| crystal | symmetry | case | theory | result | experiment |
|---|---|---|---|---|---|
| Li2PtNbO2 | No. 187 | - | r²SCAN | magnetization M 0.00 μ_B/atom | - |
| K3AlF6 | Fm-3m | - | HSE06 | theoretical E_g 8.71 eV | - |
| Hf4O5S3 | No. 146 | - | r²SCAN | crystal density 8.46 g cm⁻³; decomposition energy (negative if stable) 108 meV/atom; cohesive energy of the solid 6.99 eV per atom | - |
| Ca5Ti2As6 | No. 55 | - | r²SCAN | crystal density 3.82 g cm⁻³; decomposition energy (negative if stable) 26 meV/atom; cohesive energy of the solid 4.10 eV per atom | - |
| B2 YZn | No. 221 | - | PBEsol | crystal density 5.875 g cm⁻³; average nearest-neighbor distance ⟨d_NN⟩ 3.048 Å; unit-cell parameter a 3.520 Å; average Zn-site bond length (8 nearest neighbors) 3.048 Å | a = 3.578 Å (diffraction) |
| Mn13ZnSi21P | No. 5 | - | HSE06 | theoretical smallest valence-to-conduction band separation at the same k-point 0.83 eV | - |
| SrSn2 | No. 166 | - | r²SCAN | E_form -0.60 eV per atom | - |
| Pb2(BO3)Br | No. 150 | - | r²SCAN+rVV10 | compression modulus 36 GPa | - |
| zinc tetracyanonickelate | No. 131 | - | r²SCAN | magnetization M 0.00 μ_B/atom | - |
| ZnMn2F6 | C2/m | transition: Curie | r²SCAN fit to orders, Monte Carlo | T_C (energy-mapping method) 41 K | - |
| CaF2-type nickel disilicide | - | - | PBE | lowest optical phonon frequency at Γ (imaginary shown as negative) 300.9 cm^-1 | - |
| layered LiRhO2 | - | - | MACE-MPA-0 (machine-learned potential) | E_form -1.33 eV per atom | - |